First-principles data

DFT (r2SCAN) run on AuCrS2 (R-3m), +2% biaxial strain in the (10-10) plane finished: magnetization M = 0.00 μB per atom
DFT (r2SCAN) run on tetragonal SrMnGe (#129) finished: hull distance = 0.0 meV/atom, E_coh = 3.54 eV atom⁻¹, ρ_calc = 4.94 g/cm³
r2SCAN+rVV10 run on amorphous As26Ge28Sb15Se31 (remark: a learned potential made the glass) finished: harmonic specific heat at 100 K = 0.210 J g⁻¹ K⁻¹, harmonic specific heat at 150 K = 0.252 J g⁻¹ K⁻¹, harmonic specific heat at 200 K = 0.271 J g⁻¹ K⁻¹, harmonic specific heat at 250 K = 0.281 J g⁻¹ K⁻¹, harmonic specific heat at 300 K = 0.287 J g⁻¹ K⁻¹, harmonic specific heat at 400 K = 0.294 J g⁻¹ K⁻¹
r2SCAN with HSE06 band edges run on KNaS (Pnma), N on S's site finished: zero-phonon energy for hole capture at a centre of charge -1 = 2.86 eV, Franck–Condon shift for hole capture at charge -1 = 0.63 eV, average phonon energy for hole capture in charge state -1 = 27 meV, lower-bound Huang-Rhys factor for capture of a hole by the defect with charge -1 = 23.8, ΔEb (classical, nonradiative hole capture, q = -1) = 1.95 eV, luminescence band maximum for radiative capture of a hole by the defect with charge -1 = 2.22 eV
hybrid DFT (HSE06) run on orthorhombic manganese chromite (MnCr2O4) (#62) finished: computed band gap Eg = 4.39 eV; vs expt.: MnCr2O4 (Fd-3m): band gap = 2.5 eV (single crystal, 10 K, optical conductivity onset from reflectivity)
DFT (r2SCAN) run on orthorhombic La3Cu2Zn3 (#63) finished: plasma frequency = 2.92 eV, r.m.s. Fermi speed = 3.25 ×10⁵ m/s, bulk resistivity × electron mean free path = 20.1 ×10⁻¹⁶ Ω m², ωp,min = 2.32 eV, maximum Drude plasma frequency = 3.21 eV, ρλ product along the best axis = 16.6 ×10⁻¹⁶ Ω m²
r2SCAN with HSE06 band edges run on tetragonal AgCd2GaS4 (#121), vacancy on the silver sublattice (V_Ag), in the growth environment that most promotes this defect (remark: further charges may be stable) finished: defect formation energy ΔHD,q (q = +1, EF = EV) = 1.34 eV, defect formation energy ΔHD,q (q = 0, EF = EV) = 1.17 eV, defect formation energy ΔHD,q (q = -1, EF = EV) = 1.50 eV
DFT (r2SCAN) run on Heusler ScAg2In finished: electron-phonon coupling strength = 0.34, partial λ of the lowest three phonon branches relative to λ_tot = 51 %, superconducting transition temperature = 0.00 K, anisotropic superconducting transition temperature = 0.00 K, γ (with electron-phonon mass enhancement) = 5.1 mJ/(K² mol of formula units), DOS at EF summed over both spin channels = 0.41 per eV per atom
DFT (r2SCAN) run on rhombohedral Cr4SnSe8 (#166), T = 300 K finished: wavenumber below which vibrational modes carry 50% of the heat current = 41 1/cm, wavenumber below which vibrational modes carry 90% of the heat current = 82 1/cm
DFT (r2SCAN) run on tetragonal strontium selenate (SrSeO4) (#88) finished: hull distance = 9 meV/atom, E_coh = 4.46 eV atom⁻¹, ρ_calc = 4.59 g/cm³; vs expt.: SrSeO4 (orthorhombic): density = 4.23 g/cm³
r2SCAN+rVV10 with HSE06 band edges run on Ti5Si3(10-10) on tetragonal GeO2(100) (remark: this method failed a lab check: a barrier's change between two metals on one substrate) finished: Schottky barrier height for electrons = -0.13 eV, Schottky barrier height for holes = 3.88 eV
SCAN run on orthorhombic NbRuIrCo (#47), at a pressure of 1.5 GPa finished: DOS near EF (about ±0.2 eV) = 0.755 states/eV per atom, average Fermi velocity = 4.241 10⁵ m/s
DFT (r2SCAN) run on hexagonal MoNi3Pt3 (#176) finished: formation energy per atom = -0.10 eV atom⁻¹
DFT (r2SCAN) run on RbVO3 (Pbcm) finished: avg. Bader charge (Rb) = 0.89 e, avg. Bader charge (V) = 2.24 e, avg. Bader charge (O) = -1.04 e
r2SCAN+rVV10 run on monoclinic Cu2ZnSiSe2S2 (#5) finished: ρ_calc = 4.78 g/cm³, decomposition energy (negative if stable) = 8 meV/atom
hybrid DFT (HSE06) run on rhombohedral Ba2AgCu (#160), (11-20) plane strained biaxially by -3%, remaining dimensions unchanged finished: lowest q = 0 optical phonon frequency ν_opt (minus sign if imaginary) = 47.49 1/cm
DFT (r2SCAN) run on rhombohedral Ag2SnSe2 (#166) finished: formation energy per atom = -0.18 eV atom⁻¹
DFT (r2SCAN) run on rhombohedral Sc2Ni15Ir2 (#166) finished: dNN(Ni–Ni) = 2.33 Å, first-neighbor distance r(Ni–Ir) = 2.48 Å, first-neighbor distance r(Sc–Ir) = 2.84 Å
DFT (r2SCAN) run on TmNi2B2C (I4/mmm), (112) surface, ending in B over TmNi2C finished: out-of-plane displacement of outer boron atoms (positive away from the slab centre) = -0.18 Å
r2SCAN+rVV10 run on amorphous Sn0.65Al0.26Mg0.09O1.78 (remark: a learned potential made the glass) finished: harmonic specific heat at 100 K = 0.163 J g⁻¹ K⁻¹, harmonic specific heat at 150 K = 0.257 J g⁻¹ K⁻¹, harmonic specific heat at 200 K = 0.334 J g⁻¹ K⁻¹, harmonic specific heat at 250 K = 0.394 J g⁻¹ K⁻¹, harmonic specific heat at 300 K = 0.438 J g⁻¹ K⁻¹, harmonic specific heat at 400 K = 0.496 J g⁻¹ K⁻¹
r2SCAN+U and HSE06 run on Mg5NiO6 (C2/m) finished: static k value = 9.8
hybrid DFT (HSE06) run on Na2Co(SeO4)2·2H2O (P-1) finished: max abs(m) in Co atomic spheres = 2.63 μ_B
r2SCAN with HSE06 band edges run on PdP2 (C2/c), Pd vacancy, in the growth that favours it most (remark: further charges may be stable) finished: defect formation energy ΔHD,q (q = 0, EF = EV) = 2.87 eV, defect formation energy ΔHD,q (q = -1, EF = EV) = 3.02 eV, defect formation energy ΔHD,q (q = -2, EF = EV) = 3.49 eV
DFT (r2SCAN) run on Zr3ZnS (Cmcm) finished: ρ_calc = 6.26 g/cm³, decomposition energy (negative if stable) = 8 meV/atom, E_coh = 5.18 eV atom⁻¹, total DOS at the Fermi energy = 0.86 per eV per atom
DFT (r2SCAN) run on tetragonal SrCuSF (#129) finished: elastic stiffness constant C11 = 142 GPa, elastic stiffness constant C12 = 34.2 GPa, elastic stiffness constant C13 = 53.7 GPa, elastic stiffness constant C33 = 104 GPa, elastic stiffness constant C44 = 42.4 GPa, elastic stiffness constant C66 = 25.6 GPa
DFT (r2SCAN) run on Nb2Pd3 (Immm), -1.5% uniaxial strain along [010] (remark: without LO-TO splitting) finished: highest optical phonon frequency at Γ = 211 1/cm
DFT (r2SCAN) run on ScInS2 (R3m) finished: effective hole mass parallel to the ab plane = 0.79 m₀, c-axis hole effective mass = 0.16 m₀
r2SCAN+U run on triclinic SrTi4O8 (#2) finished: linear pressure coefficient of Eg = -37.3 meV/GPa, computed bandgap volume deformation potential αV = 2.89 eV, computed direct band gap deformation potential ∂Eg,dir/∂ln V = 2.47 eV, d ln M/d ln V = 0.23, K = 77.5 GPa
DFT (r2SCAN) run on tetragonal ordered Ba0.25Ca0.75Se (#123), at a pressure of 8 GPa finished: relative volume variation = -12.19 %
r2SCAN with HSE06 band edges run on cubic ordered In0.25Al0.75P (#215), phosphorus-on-aluminum antisite (P_Al) finished: emission bandwidth at 300 K for electron capture by a center of charge +2 = 0.30 eV
DFT (r2SCAN) run on tetragonal CaRu2SiP (#107) finished: energy below which phonons contribute half of the electrical resistivity at 77 K = 17 meV
diffusion Monte Carlo on cohesion (with LDA's fixed nodes) run on rhombohedral Mg3B2Te6 (#167) finished: diffusion Monte Carlo cohesive energy = 3.08 eV atom⁻¹